Computed values

- Ba2 O6 Rh1 Zr1 [#225]: r²SCAN ΔE_f -2.7 eV per atom
- δ-caesium lead triiodide [#62]: BLYP ΔE_f -1.1 eV per atom [lab value: formation enthalpy = -538.9 kJ/mol (solution calorimetry in DMSO)]
- Fe1 Nb4 P1 [#124]: r²SCAN ΔE_f -0.4 eV per atom
- C3 Hf1 Nb2 [#164]: r²SCAN ΔE_f -0.7 eV per atom
- LaPd2Si [Cmcm]: r²SCAN ΔE_f -1.0 eV per atom
- Ga2 La1 Zn4 [#65]: r²SCAN ΔE_f -0.4 eV per atom
- Cl4 I2 K2 Np1 [#12]: r²SCAN+rVV10 ΔE_f -2.0 eV per atom
- Ni1 P1 Ru1 [#216]: r²SCAN ΔE_f -0.6 eV per atom
- NaLaTi2O6 [R3]: r²SCAN ΔE_f -3.3 eV per atom
- In1 Na1 Te1 [#63]: optB88-vdW (remark: doubtful: it includes the strain energy of another functional's geometry) ΔE_f -0.6 eV per atom
- O5 Sr2 V2 [#47]: optPBE-vdW (remark: doubtful: it includes the strain energy of another functional's geometry) ΔE_f -2.8 eV per atom
- Ta3 W5 [#229]: HSE06 ΔE_f -0.1 eV per atom